Simulation summary

crystal  space group  case  functional  result  lab value
ordered Zn0.5Cd0.5AlI4  P1  -  SevenNet-l3i5+D3(BJ) (machine-learned potential)  formation energy per atom -0.84 eV/atom  -
ordered Rb0.5Na0.5TlCl2  P2/m  -  r2SCAN + SOC  valence-band spin-splitting energy 0.00 meV; valence-band spin-splitting coefficient α 0.00 eV Å; magnitude of the conduction-band spin splitting 0.00 meV; spin-splitting parameter α of the conduction band 0.00 eV Å  -
Y3Al2Sn4  C2/m  -  DFT-r2SCAN  average net Bader charge per Y atom 1.57 e; average net Bader charge per Al atom 0.62 e; average net Bader charge per Sn atom -1.49 e  -
Heusler NbCo2Al  Fm-3m  -  optPBE-vdW  density of states N(E) averaged over approximately EF ± 0.4 eV 0.493 states/eV per atom; maximum local spin moment 1.002 Bohr magnetons  ordered moment = 0.67 μB (for Co)
Bi16O25  I-42m  -  r2SCAN+rVV10  ρ_calc 9.35 g/cm3; signed distance to the hull of all other phases (positive above) 47 meV per atom; cohesive energy per atom 4.01 eV/atom  -
WRhPt6  I4/mmm  -  DFT-r2SCAN  interband part of Im ε(ω) at a photon energy of 3 eV 19; interband part of Im ε(ω) at a photon energy of 5 eV 6.2  -
PaTi6Sn4  R-3m  -  DFT-r2SCAN  net spin moment 0.40 μB per atom  -
BeZnSe2  Pmc21  -  DFT-PBEsol  lowest ω_opt(Γ) (< 0 if imaginary) 60.12 1/cm  -
ZrPd2NiSi4  Pm  -  MACE-MPA-0 (machine-learned potential)  V/N 14.8 A^3/atom  -
NH4LiPO3F  P21/c  n-type carriers  r2SCAN + SOC  thermopower S with 1e+18 carriers/cm³ at 300 K -412 uV/K; thermopower S with 1e+19 carriers/cm³ at 300 K -220 uV/K; thermopower S with 1e+20 carriers/cm³ at 300 K -73 uV/K  -
Pd2Au2Sn  I4/mmm  -  PBEsol+DMFT  largest long-lived d-shell local moment in the paramagnetic state 0.020 Bohr magnetons; maximum short-time (τ = 0) d-shell moment 0.663 Bohr magnetons; mass enhancement m*/m 1.013  -
LiCd2AlS4  I-42m  -  DFT-PBEsol  lowest ω_opt(Γ) (< 0 if imaginary) 65.00 1/cm; one-third of the trace of the high-frequency dielectric tensor 5.226; mean long-wavelength refractive index 2.286; optical anisotropy Δn (ne − no) 0.017  -
Be4IrIn  F-43m  -  SevenNet-0+D3(BJ) (machine-learned potential)  lowest ω_opt(Γ) (< 0 if imaginary) 159.1 1/cm  -
TaW4  R-3m  -  DFT-r2SCAN  net spin moment 0.00 μB per atom  -
Co4N  Pm-3m  +2% uniaxial strain along [001]  SevenNet-l3i5 (machine-learned potential)  strain energy per atom 1.642 meV per atom; uniaxial stress (tension positive) 2.570 GPa  -
ordered Sr0.5Ca0.5O2  C2  -  DFT-r2SCAN  C44 47.6 GPa; C55 49.0 GPa; C66 33.1 GPa; C15 3.4 GPa; C25 -13.0 GPa; C35 -4.1 GPa  -
Pb4MnSb3O13  Cm  recoil-free γ-ray resonance absorption by antimony-121  DFT-r2SCAN  ⟨δ⟩ relative to InSb 7.97 mm/s  -
ordered K0.5Na0.5AgI2  I222  -  DFT-HSE06  computed minimum direct band gap 3.45 eV; bandgap calculated with spin–orbit coupling (SOC) 2.49 eV; computed minimum vertical band gap in the presence of SOC 3.38 eV  -
Sr3CuRhO6  C2/c  -  DFT-HSE06  largest magnitude of the magnetisation integrated over one Cu-centred atomic sphere 0.70 Bohr magnetons; largest magnitude of the magnetisation integrated over one Rh-centred atomic sphere 0.57 Bohr magnetons  -
Cr4GeAsN2  P-6m2  -  DFT-r2SCAN  logarithmic volume derivative of the magnetic moment 1.09; bulk modulus −V(∂P/∂V) 157 GPa  -
TaCoNi14  Amm2  -  DFT-r2SCAN  average net Bader charge per Ta atom 1.27 e; average net Bader charge per Co atom -0.08 e; average net Bader charge per Ni atom -0.09 e  -
YAlO3  Imma  -  DFT-HSE06  computed band gap 6.02 eV  -
La2Mg3Ag2  C2/m  -  DFT-r2SCAN  5d-projected local density of states at the Fermi level per eV per lanthanum atom 1.33; 4f-projected local density of states at the Fermi level per eV per lanthanum atom 0.12; 4d-projected local density of states at the Fermi level per eV per silver atom 0.038  -
Cu5RuBr12  C2/m  -  r2SCAN+U+rVV10  net spin moment 0.00 μB per atom  -
Na2LiPSe4  I-4  -  DFT (LDA)  hole conductivity effective mass (directional harmonic mean) 0.797 m_e  -
P42/mnm SnO2(100) on I41/amd NbBO4(110)  -  -  r2SCAN+rVV10  work of separation W_sep 1.77 J/m2; minimum atom–atom distance between film and substrate 1.97 Å; potential step due to the interface dipole 0.22 eV  -
Co2PtAl3  P4/mmm  -  DFT-r2SCAN  first-neighbor distance r(Co–Al) 2.46 Å; first-neighbor distance r(Pt–Al) 2.64 Å  -
SrIn2  P63/mmc  holes  HSE06 + SOC  thermopower S with 1e+18 carriers/cm³ at 900 K -52 uV/K; thermopower S with 1e+19 carriers/cm³ at 900 K -51 uV/K; thermopower S with 1e+20 carriers/cm³ at 900 K -41 uV/K; thermopower S with 1e+21 carriers/cm³ at 900 K 40 uV/K  -
MgCd3Zn3S7  R3m  -  DFT-PBEsol  lowest ω_opt(Γ) (< 0 if imaginary) 26.09 1/cm; one-third of the trace of the high-frequency dielectric tensor 5.914; average κL at 300 K 7.739 W/(m·K); in-plane (⊥ c) lattice thermal conductivity at 300 K 8.773 W/(m·K); κL along the c axis at 300 K 5.671 W/(m·K); average lattice thermal conductivity of the isotopically pure crystal at 300 K 8.067 W/(m·K)  -
Rb3YPu2Te6  C2/m  -  r2SCAN+rVV10  VB1–VB2 splitting in the spin channel of the VBM 0.08 eV  -
NaCuCl3  P-1  -  r2SCAN+U+rVV10  absolute value of the nuclear quadrupole coupling constant of copper 67.8 MHz; highest zero-field quadrupole resonance frequency of the Cu nuclei 33.9 MHz  -
Ta7W5  Cmmm  -  DFT-r2SCAN  computed band gap 0.00 eV  -